{"compound": "Nb9O21(PO4)", "space_group": "C2, No. 5", "method": "r²SCAN", "formation energy relative to the convex hull [meV/atom]": 0.0, "cohesive energy [eV per atom]": 6.64, "density ρ [g/cc]": 4.48}
{"compound": "MgNb2O6", "space_group": "P42/mnm, No. 136", "method": "r²SCAN", "formation energy relative to the convex hull [meV/atom]": 36, "cohesive energy [eV per atom]": 6.47, "density ρ [g/cc]": 4.95, "expt.": "MgNb2O6 (columbite, Pbcn): density = 5.04 g/cm³"}
{"compound": "C14H16N2S", "space_group": "P-1", "method": "r²SCAN+rVV10", "formation energy relative to the convex hull [meV/atom]": 170, "cohesive energy [eV per atom]": 4.82, "density ρ [g/cc]": 1.34}
{"compound": "Na2CaCdF6", "space_group": "P21/c, No. 14", "method": "r²SCAN", "formation energy relative to the convex hull [meV/atom]": 49, "cohesive energy [eV per atom]": 4.21, "density ρ [g/cc]": 3.69}
{"compound": "Ti2FeNiSb2", "space_group": "R3m", "method": "r²SCAN", "formation energy relative to the convex hull [meV/atom]": 0.0, "cohesive energy [eV per atom]": 4.54, "density ρ [g/cc]": 7.40, "formation energy with SOC [eV per atom]": -0.571}
{"compound": "YP5O14", "space_group": "C2/c, No. 15", "method": "r²SCAN", "formation energy relative to the convex hull [meV/atom]": 0.0, "cohesive energy [eV per atom]": 5.58, "density ρ [g/cc]": 3.02}
{"compound": "Ra4CaCu2O6(CO3)", "space_group": "Amm2, No. 38", "method": "r²SCAN", "formation energy relative to the convex hull [meV/atom]": 0.0, "cohesive energy [eV per atom]": 5.11, "density ρ [g/cc]": 7.14, "formation energy with SOC [eV per atom]": -2.231}
{"compound": "Rb(H2SO4)(HSO4)", "space_group": "P21/c, No. 14", "method": "r²SCAN", "formation energy relative to the convex hull [meV/atom]": 0.0, "cohesive energy [eV per atom]": 4.04, "density ρ [g/cc]": 2.58}
{"compound": "K2CdUS4", "space_group": "P2/m, No. 10", "method": "r²SCAN+rVV10", "formation energy relative to the convex hull [meV/atom]": 24, "cohesive energy [eV per atom]": 4.17, "density ρ [g/cc]": 4.59, "formation energy with SOC [eV per atom]": -1.482}
{"compound": "CaGdO(BO3)", "space_group": "Pnma", "method": "r²SCAN", "formation energy relative to the convex hull [meV/atom]": 0.0, "cohesive energy [eV per atom]": 6.71, "density ρ [g/cc]": 4.88}
{"compound": "Rb2UBr4Cl2", "space_group": "C2/m, No. 12", "method": "r²SCAN+U", "formation energy relative to the convex hull [meV/atom]": 6, "density ρ [g/cc]": 4.20}
{"compound": "LaNiB3O7", "space_group": "Cmme, No. 67", "method": "r²SCAN+U", "formation energy relative to the convex hull [meV/atom]": 0.0, "density ρ [g/cc]": 5.19}
{"compound": "K2BC3N3", "space_group": "Fdd2, No. 43", "method": "r²SCAN", "formation energy relative to the convex hull [meV/atom]": 344, "cohesive energy [eV per atom]": 5.31, "density ρ [g/cc]": 1.74, "expt.": "K2BC3N3 (orthorhombic): density = 1.749 g/cm³ (150 K, calculated from X-ray cell)"}
{"compound": "AgZnVO4", "space_group": "I-4", "method": "r²SCAN", "formation energy relative to the convex hull [meV/atom]": 19, "cohesive energy [eV per atom]": 4.70, "density ρ [g/cc]": 4.48}
{"compound": "PbNpF6", "space_group": "Fm-3m, No. 225", "method": "r²SCAN", "formation energy relative to the convex hull [meV/atom]": 70, "cohesive energy [eV per atom]": 4.96, "density ρ [g/cc]": 4.70, "formation energy with SOC [eV per atom]": -3.355}
{"compound": "monoclinic EuI2", "method": "r²SCAN+rVV10", "formation energy relative to the convex hull [meV/atom]": 0.0, "cohesive energy [eV per atom]": 3.62, "density ρ [g/cc]": 5.64, "formation energy with SOC [eV per atom]": -1.828, "expt.": "density = 5.5 g/cm³ (monoclinic, 298 K), formation enthalpy = -574.6 kJ/mol (298 K, Knudsen effusion)"}
{"compound": "NiMnV2O7", "space_group": "C2, No. 5", "method": "r²SCAN+U", "formation energy relative to the convex hull [meV/atom]": 24, "density ρ [g/cc]": 4.05}
{"compound": "BaSr2Np3N8", "space_group": "R3m", "method": "r²SCAN", "formation energy relative to the convex hull [meV/atom]": 22, "cohesive energy [eV per atom]": 5.31, "density ρ [g/cc]": 7.51, "formation energy with SOC [eV per atom]": -1.289}
{"compound": "NaBi2IrO6", "space_group": "P21/c, No. 14", "method": "r²SCAN", "formation energy relative to the convex hull [meV/atom]": 0.0, "cohesive energy [eV per atom]": 4.25, "density ρ [g/cc]": 8.88, "formation energy with SOC [eV per atom]": -1.194}
{"compound": "BiSc2IrO8", "space_group": "Cmmm, No. 65", "method": "r²SCAN", "formation energy relative to the convex hull [meV/atom]": 0.0, "cohesive energy [eV per atom]": 5.48, "density ρ [g/cc]": 7.01, "formation energy with SOC [eV per atom]": -2.100}
{"compound": "Na2AgRuF8", "space_group": "Cmmm, No. 65", "method": "r²SCAN", "formation energy relative to the convex hull [meV/atom]": 14, "cohesive energy [eV per atom]": 3.75, "density ρ [g/cc]": 3.95}
{"compound": "Ca3Hf3MoN8", "space_group": "R-3m, No. 166", "method": "r²SCAN", "formation energy relative to the convex hull [meV/atom]": 85, "cohesive energy [eV per atom]": 6.09, "density ρ [g/cc]": 7.20, "formation energy with SOC [eV per atom]": -1.467}
{"compound": "Ba2InGaO5", "space_group": "Imma, No. 74", "method": "r²SCAN", "formation energy relative to the convex hull [meV/atom]": 0.0, "cohesive energy [eV per atom]": 5.09, "density ρ [g/cc]": 6.33}
{"compound": "Li3YPu2Te6", "space_group": "C2/m, No. 12", "method": "r²SCAN+rVV10", "formation energy relative to the convex hull [meV/atom]": 5, "cohesive energy [eV per atom]": 4.03, "density ρ [g/cc]": 6.44, "formation energy with SOC [eV per atom]": -1.369}